First-principles data

Within r2SCAN with HSE06's shift, a-Ge<sub>12</sub>Sb<sub>22</sub>Se<sub>13</sub>S<sub>53</sub> (at.%) (remark: a learned potential made the glass; this method failed a lab check: Tauc gap, between like materials) is found to have a computed E<sub>Tauc</sub> of 2.025 eV.
BaPb<sub>2</sub>Nb<sub>2</sub>O<sub>8</sub> (R3m, #160) was studied in LDA, where its computed E<sub>g</sub>^dir equals 3.771 eV.
melilite-type Ca<sub>2</sub>BeSi<sub>2</sub>O<sub>7</sub> was studied in r2SCAN, where its frequency of the highest phonon mode equals 1107 cm^-1, its zone-center wavenumber ν<sub>LO</sub> of the highest longitudinal mode equals 1107 cm^-1, its mean phonon frequency equals 483 cm^-1, its Debye characteristic temperature from the first moment of the phonon spectrum equals 926 K, its widest gap in the phonon density of states equals 71 cm^-1 and its zero-point vibrational energy equals 89.7 meV/atom.
ordered Cd<sub>0.75</sub>Zn<sub>0.25</sub>S<sub>0.75</sub>Te<sub>0.25</sub> (P3m1, #156) (-1.5% biaxial strain in the (0001) plane) was studied in r2SCAN, where its strain energy E<sub>s</sub> equals 3.332 meV/atom and its average in-plane normal stress (+ tensile, − compressive) equals -1.386 GPa.
Within r2SCAN+rVV10, chalcopyrite CuInTe<sub>2</sub> is found to have a √⟨u²⟩ per Cartesian component for Cu at 0 K of 0.053 Å, a √⟨u²⟩ per Cartesian component for In at 0 K of 0.043 Å and a √⟨u²⟩ per Cartesian component for Te at 0 K of 0.040 Å.
Within r2SCAN+U, SrBiMn2O6 (I4mm) is found to have a mean Sr Bader volume of 15.3 Å3, a mean Bi Bader volume of 17.5 Å3, a mean Mn Bader volume of 7.0 Å3 and a mean O Bader volume of 11.7 Å3.
Ca4Mg4O(PO4)4F3 (C2) was studied in r2SCAN (remark: has imaginary modes; without LO-TO splitting), where its highest optical phonon frequency at Γ equals 1076 cm^-1.
Within r2SCAN, Ti<sub>6</sub>C<sub>2</sub>O (P4<sub>2</sub>/mnm, #136) is found to have an unscreened Drude plasma energy of 3.09 eV, a minimum unscreened plasma energy over polarizations of 2.78 eV, a solar absorptance α<sub>s</sub> (opaque) of 49 %, a visible light transmission (VLT) through a 10 nm film of 27 % and an interband ε<sub>2</sub> averaged over 800–2500 nm of 24.
Within r2SCAN, Ca<sub>4</sub>LaO(BO<sub>3</sub>)<sub>3</sub> (Cm, #8) is found to have a largest linear electro-optic coefficient of 2.46 pm/V, a maximum n³r of 13.2 pm/V and a max. EO figure of merit n³r/ε<sub>r</sub> (ε<sub>r</sub> parallel to the field) of 1.26 pm/V.
Sr<sub>2</sub>AgGe<sub>2</sub>Si (Fmmm, #69) was studied in r2SCAN, where its optical absorption per unit volume of a small spherical particle in water between 400 and 700 nm equals 11 μm²/μm³ and its optical absorption per unit volume of a small spherical particle in water between 700 and 1350 nm equals 5.7 μm²/μm³.
Within HISS, AgAu<sub>5</sub>Cd<sub>2</sub> (I4/mmm, #139) (on the lattice of AgAu5In2) (remark: doubtful: it relaxed to a cell whose proportions differ from the given one's by over 8%) is found to have a density of states N(E) averaged over approximately E<sub>F</sub> ± 0.2 eV of 0.219 states/eV per atom.
tetragonal H<sub>4</sub>NI was studied in r2SCAN+D3(BJ), where its CBM effective mass equals 0.30 m₀.
Within LAK, ZrSnS3 (Pnma) (remark: without LO-TO splitting) is found to have a highest optical phonon frequency at Γ of 331 cm^-1. Experimentally, it has a highest zone-centre phonon of 331.5 cm⁻¹ (single crystal, 5 K, Raman).
Within r2SCAN+rVV10, Ca<sub>4</sub>P<sub>2</sub>O (001) with a hexagonal MoTe<sub>2</sub> (0001) overlayer is found to have a work per unit area to separate the interface into two free surfaces of 0.48 J/m², a shortest nearest-neighbour distance across the interface of 3.36 Å and a potential step due to the interface dipole of 0.75 eV.
CuPtO2 (Pmna) (temperature: 300) was studied in Boltzmann equation in r2SCAN+U, where its r2SCAN+U BTE mode-averaged phonon linewidth normalized by frequency at 300 K equals 0.60 % and its off-diagonal share of the phonon thermal conductivity at 300 K in an r2SCAN+U BTE calculation equals 0.00 %.
Within r2SCAN+rVV10, C<sub>5</sub>H<sub>6</sub>NO<sub>3</sub>P (Pna2<sub>1</sub>, #33) is found to have an energy above the ground-state hull of 186 meV/atom, a crystal binding energy relative to isolated atoms of 4.95 eV/atom and a density ρ of 1.73 g/cm^3.
SrCoN (Pnma, #62) was studied in r2SCAN, where its spin polarization of the current equals -12 %.
Within HSE06, V2O3 (Pbca) is found to have a maximum absolute site-projected moment within V spheres of 1.55 μB. In the lab, V2O3 (monoclinic, C2/c) shows an ordered moment of 1.2 μB (for V, neutron diffraction).
The (101) surface of Ta5Rh4Pd (P4/mmm) (11.2 Å film) was studied in r2SCAN+SOC (remark: doubtful: it includes the strain energy of another functional's geometry), where its specific surface energy equals 2.74 J/m².
Within r2SCAN, ordered Ba<sub>0.5</sub>Ca<sub>0.5</sub>InAs<sub>0.5</sub>P<sub>0.5</sub> (C2/m, #12) is found to have a minimum optical phonon frequency ω<sub>min</sub> at the Γ point (imaginary modes negative) of 46.91 cm^-1.
Within MACE-MPA-0 (machine-learned potential), L12 FePt<sub>3</sub> (Pm-3m, #221) (+3% uniaxial strain along [110], other dimensions held) (remark: not the ground state) is found to have a minimum optical phonon frequency ω<sub>min</sub> at the Γ point (imaginary modes negative) of 101.5 cm^-1.
Within r2SCAN, MgLa<sub>2</sub>CN (Cmme, #67) (2 + 2 superlattice) is found to have a volume of 20.4 Å³ per atom.
Within r2SCAN, AgSc<sub>3</sub>S<sub>4</sub>Cl<sub>2</sub> (P1, #1) is found to have a magnetic moment of 0.00 μ_B/atom.
Rh<sub>2</sub>ZnGa (P4/mmm, #123) was studied in PBEsol, where its volume equals 13.2 Å³ per atom.